tetragonal InBi (space group P4/nmm) (sheared by +0.75% between the [100] and [001] axes) was studied in HSE06, where its calculated energy band gap equals 0.00 eV. Within DD-RSH-CAM with spin-orbit coupling, Si2O3Se (space group Ima2) is found to have a calculated energy band gap of 7.11 eV. Ag5Au4Sn (space group C2/m) was studied in r²SCAN, where its calculated energy band gap equals 0.00 eV. Within PBEsol+DMFT, Hf3Pd2Al3 (space group P-62m) is found to have a calculated energy band gap of 0.00 eV. Within HSE06, AgCrI4 (space group C2/m) is found to have a calculated energy band gap of 0.70 eV. Within r2SCAN+rVV10, YBi2Cu2O4Se2 (space group I4/mmm) is found to have a calculated energy band gap of 0.00 eV. Within r2SCAN+rVV10, orthorhombic SrCuCmSe3 (space group Cmcm) is found to have a calculated energy band gap of 1.47 eV. The (110) surface plane of cubic Rh2NiAl (space group Fm-3m) (10.4 Å slab) was studied in PBEsol, where its calculated energy band gap equals 0.00 eV. trigonal SrNi2F6 (space group P-31m) was studied in HSE06, where its calculated energy band gap equals 6.34 eV. Within HSE06, triclinic MgNiIn4Al4F30 (space group P-1) is found to have a calculated energy band gap of 3.39 eV. Within GW (G0W0 from r2SCAN), orthorhombic KSmF4 (space group Pnma) (remark: 4f levels left out) is found to have a calculated energy band gap of 11.56 eV. triclinic KB3S5 (space group P1) (uniaxial [010] strain of +1.2%) was studied in GW (G0W0 from HSE06), where its calculated energy band gap equals 4.73 eV. Within r²SCAN, tetragonal Nb4GaGe (space group P4/mcc) is found to have a calculated energy band gap of 0.00 eV. SiSn (space group Cm) (at 6 GPa) was studied in HSE06 (remark: doubtful), where its calculated energy band gap equals 0.21 eV. Within HSE06, trigonal SrRhTeO6 (space group P312) is found to have a calculated energy band gap of 1.80 eV. monoclinic Y3CoSi3 (space group C2/m) was studied in HSE06, where its calculated energy band gap equals 0.00 eV. Within HSE06, hexagonal Ba3SnO (space group P63/mmc) is found to have a calculated energy band gap of 0.51 eV. Within rSCAN, hcp Al (space group P63/mmc) is found to have a calculated energy band gap of 0.00 eV. When Al (phase not stated) is measured, the band gap is 0 eV (a metal, no gap). Within HSEsol, chalcopyrite CdSiAs2 is found to have a calculated energy band gap of 1.54 eV. In the lab, it shows a band gap of 1.6 eV. trigonal Cs2Pb2Po(CO3)F2 (space group P3m1) was studied in r²SCAN, where its calculated energy band gap equals 1.45 eV. tetragonal FrRbHgF4 (space group I4mm) was studied in HSE06, where its calculated energy band gap equals 3.68 eV. orthorhombic SrLaAuS3 (space group Cmcm) was studied in HSE06, where its calculated energy band gap equals 2.52 eV. Within r²SCAN, tetragonal RbNa2Ba2H5Br2 (space group I4/mmm) is found to have a calculated energy band gap of 3.78 eV. zinc-blende GaP (space group F-43m) was studied in G0W0 with spin-orbit coupling, where its calculated energy band gap equals 2.39 eV. Experiment gives it a band gap of 2.26 eV (zinc blende, indirect). Within HSE06, Y6AlSe4 (space group Cmcm) is found to have a calculated energy band gap of 0.00 eV. Within HSE06, LiBaCa3B3N6 (space group R-3m) is found to have a calculated energy band gap of 3.92 eV. orthorhombic RbAgUTeS2 (space group Cmcm) was studied in HSE06, where its calculated energy band gap equals 1.41 eV. cubic Ag3Pt (space group Pm-3m) was studied in r²SCAN, where its calculated energy band gap equals 0.00 eV. Within HSE06, a disordered solid solution of Ca4Bi1.467Sb0.533O (space group I4/mmm) is found to have a calculated energy band gap of 1.45 eV. Within HSE06, rhombohedral SrB2Se4 (space group R-3) is found to have a calculated energy band gap of 3.21 eV. Within r²SCAN, orthorhombic MoPtCo (space group Cmmm) is found to have a calculated energy band gap of 0.00 eV. Within DD-RSH-CAM, triclinic Cu2HPSe4 (space group P1) is found to have a calculated energy band gap of 1.25 eV.